Crystal; Space group; Case; Theory; Remark; Volume [Å^3/atom]; measured
Tl2Pb2O3; P21/c; -; r2SCAN; -; 22.4; -
PaPdSi; P3m1; -; r2SCAN; -; 19.4; -
MnCo3Al2Ga2; P4/mmm; P4/mmm order with 17% unlike pairs; MACE-MPA-0 (machine-learned potential); -; 12.3; -
Ba7Ta6O21; R-3m; -; r2SCAN+rVV10; -; 14.0; -
Ca3LaIr; C2/m; -; r2SCAN; -; 34.8; -
GexMg1−xSe (x = 0.875); Immm; random mixed crystal; r2SCAN+rVV10; "The cell didn't keep the structure that is given, since the atoms of one kind of site moved 0.17 Å together, so its values are those of a distorted form; The semilocal gap was 0.09 eV narrower at other k-points than at the end members' valleys, so the gap is too wide by about that"; 22.6; -
LaIn2BiSe4; P2/m; -2.4% biaxial strain in the (010) plane; PBEsol; -; 28.3; -
C12H11ClN4O4; P-1; -; r2SCAN+rVV10; -; 9.8; -
MoGaAl4; Cmc21; -; r2SCAN; -; 15.3; -
Ti3NbMn4; C2/m; -; PET-OMat-S (machine-learned potential); -; 13.6; -
RbSc(SeO3)(SeO4); R-3m; -; r2SCAN; -; 16.7; -
Ti2MnRu3; P4/mmm; -; PET-OMat-S (machine-learned potential); -; 14.3; -
RbNaZnO2; I4mm; -; LDA; -; 18.5; -
SmCu2Sn2; P4/nmm; -; r2SCAN; -; 20.6; -
monoclinic Gd2O3; C2/m; -; r2SCAN; -; 14.5; Gd2O3 (Ia-3): volume = 15.80 Å³/atom (293 K, diffraction)
Cd3SeS2; Fdd2; -; r2SCAN+rVV10; -; 26.1; -
ordered Ba0.5Sr0.5RuO3; P63/mmc; at 4 GPa; r2SCAN; -; 12.7; -
Ta2GaC MAX phase; P63/mmc; -1.2% uniaxial strain along [1-100]; r2SCAN+SOC; -; 14.1; -
wurtzite MgS; -; -; r2SCAN; -; 22.7; MgS (Fm-3m): volume = 17.61 Å³/atom (diffraction)
CuRu2OI6; P2/c; -; r2SCAN+rVV10; -; 29.3; -
ScCo2ZnGe2; P-3m1; -; r2SCAN; -; 14.4; -
TcPt3O6; Cmmm; +3% biaxial strain in the (010) plane; vdW-DF3-opt1; -; 11.7; -
Pd5HgSe; P4/mmm; -; r2SCAN; -; 16.6; -
Ta2Si; I4/mcm; -; MACE-MPA-0 (machine-learned potential); -; 16.2; -